crystal; space group; case; functional; remark; result; expt.
TlMnOSe; P4/nmm; -; r²SCAN+rVV10; -; "electronic density of states near the Fermi level (within about 0.2 eV) 0.472 states/eV per atom; spin polarisation near the Fermi level 81.00 %; largest local spin magnetic moment μ_spin 4.094 Bohr magnetons"; -
Mn3Ga; P63/mmc; at 2 GPa; rSCAN; not the ground state; "electronic density of states near the Fermi level (within about 0.2 eV) 0.865 states/eV per atom; spin polarisation near the Fermi level -14.11 %; largest local spin magnetic moment μ_spin 1.962 Bohr magnetons"; Mn3Ga (I4/mmm) at ambient pressure: ordered moment = 2 μB (powder, for Mn, neutron diffraction)
CaMnRhP2; I-4m2; uniaxially strained by -0.5% along [100]; r2SCAN meta-GGA; -; "electronic density of states near the Fermi level (within about 0.2 eV) 0.372 states/eV per atom; E(ε) − E(0) 0.295 meV atom⁻¹; stress along the uniaxial loading direction (positive for tension) -1.196 GPa"; -
MgSc4Ag; -; (101)-oriented slab, ca. 13 Å thick, outermost scandium exchanged for yttrium; HSE06 hybrid DFT; -; electronic density of states near the Fermi level (within about 0.2 eV) 1.052 states/eV per atom; -
Nb3Au2; I4/mmm; biaxially strained by +1% in the (001) plane; TM; -; electronic density of states near the Fermi level (within about 0.2 eV) 0.670 states/eV per atom; -
Ni3S; C2/m; under 15 GPa; r2SCAN meta-GGA; -; electronic density of states near the Fermi level (within about 0.2 eV) 0.834 states/eV per atom; -
TaMo(110); I4/mmm; 11.2 Å thick film; r²SCAN+SOC; -; electronic density of states near the Fermi level (within about 0.2 eV) 0.967 states/eV per atom; -
Sn2ZrSe5Te; P3m1; -; DFT-LDA; -; electronic density of states near the Fermi level (within about 0.2 eV) 0.165 states/eV per atom; -
Ta2WVC4; Cmmm; -; rev-vdW-DF2; -; electronic density of states near the Fermi level (within about 0.2 eV) 0.444 states/eV per atom; -
AgNiIn2; P3m1; under 4 GPa; r2SCAN meta-GGA; doubtful: the k-mesh, or the interpolation on it, may be too coarse; "electronic density of states near the Fermi level (within about 0.2 eV) 0.469 states/eV per atom; mean magnitude of the group velocity on the Fermi surface 6.207 10⁵ m/s"; -
CaRhFeAsP; Imm2; shear strain of +1.5% between the [010] and [001] directions; r2SCAN meta-GGA; -; "electronic density of states near the Fermi level (within about 0.2 eV) 0.409 states/eV per atom; E(ε) − E(0) 0.394 meV atom⁻¹; σ_shear 0.500 GPa"; -
KRbAuBr3I; Pm; -; revTPSS; -; electronic density of states near the Fermi level (within about 0.2 eV) 0.405 states/eV per atom; -